Laboratory data

## NaInTe2O6 (Pbca, 80 atoms per cell, 298 K, diffraction)
Measured results
unit cell volume: 1197 Å³, or 14.96 Å³ per atom

## Si3Ru2 (Pbcn, 40 atoms per cell, diffraction)
Measured results
unit cell volume: 537.8 Å³, or 13.45 Å³ per atom

## TbFe2Zn20 (cubic CeCr2Al20 type, Fd-3m, 184 atoms per cell, single crystal, 100 K, single-crystal neutron diffraction)
Measured results
unit cell volume: 2773 Å³, or 15.07 Å³ per atom

## FeSn (B35, P6/mmm, 6 atoms per cell)
Measured results
unit cell volume: 108.4 Å³, or 18.07 Å³ per atom

## AsPO5 (P212121, 28 atoms per cell, diffraction)
Measured results
unit cell volume: 312 Å³, or 11.14 Å³ per atom

## TiAs (hexagonal TiP-type, P63/mmc, Z = 4, 300 K, powder XRD)
Measured results
unit cell volume: 138.6 Å³, or 17.32 Å³ per atom

## Ba2ZrS4 (I4/mmm, 14 atoms per cell, single crystal, 100 K, single-crystal X-ray diffraction)
Measured results
unit cell volume: 374.9 Å³, or 26.78 Å³ per atom

## KLi3Zr2Si12O30 (P6/mcc, 96 atoms per cell, diffraction)
Measured results
unit cell volume: 1271 Å³, or 13.24 Å³ per atom

## Sn (gray, Fd-3m, 8 atoms per cell, 298 K)
Measured results
unit cell volume: 273.2 Å³, or 34.15 Å³ per atom

## NdMnO3 (Pnma, 20 atoms per cell, diffraction)
Measured results
unit cell volume: 238 Å³, or 11.90 Å³ per atom

## C10H12CdN10O12 (P-1, Z = 1, 295 K, diffraction)
Measured results
unit cell volume: 450.8 Å³, or 10.02 Å³ per atom

## CoS (NiAs type, P63/mmc, Z = 2)
Measured results
unit cell volume: 51.73 Å³, or 12.93 Å³ per atom